Simulation summary

Sr2ZrVO6 [P21/c]
functional: r²SCAN+U
volume per atom: 12.7 Å3/atom

Mg2HfSn [#123]
functional: DFT-r2SCAN
volume per atom: 20.9 Å3/atom

calcium orthosilicate [#15]
functional: DFT-r2SCAN
volume per atom: 13.5 Å3/atom
experimental value: Ca2SiO4 (P21/c): volume 12.32 Å³/atom (diffraction)

La4Sb3Te [#139]
functional: r²SCAN+rVV10
volume per atom: 34.5 Å3/atom

BaMgIn2Ge [#44]
functional: DFT-r2SCAN
volume per atom: 27.6 Å3/atom

Y4ZrRuRhN [#107]
functional: DFT-r2SCAN
volume per atom: 20.6 Å3/atom

MgAgCd2Te4 [Ama2]
functional: HSEsol
volume per atom: 32.7 Å3/atom

RuCoNiSi6 [Imm2], at 3 GPa
functional: MACE-MPA-0 (machine-learned potential)
volume per atom: 13.6 Å3/atom

Ca4GeTe5 [#139]
functional: PET-OMat-S (machine-learned potential)
volume per atom: 31.8 Å3/atom

SrCaAgAu [#216]
functional: DFT-r2SCAN
volume per atom: 26.3 Å3/atom

TlZnF3 [Pm-3m]
functional: DFT-r2SCAN
volume per atom: 14.0 Å3/atom

Au2In3 [P-3m1]
functional: DFT-PBEsol
volume per atom: 22.6 Å3/atom

SrCaAuSi3 [#69]
functional: DFT-r2SCAN
volume per atom: 22.5 Å3/atom

AgCu5F12 [#2]
functional: r²SCAN+U
volume per atom: 12.0 Å3/atom

haydeeite (Cu3Mg(OH)6Cl2)
functional: revPBE
volume per atom: 11.8 Å3/atom
experimental value: volume 10.88 Å³/atom (293 K, diffraction)

Ca3Pd4Sb2 [#12]
functional: DFT-r2SCAN
volume per atom: 22.6 Å3/atom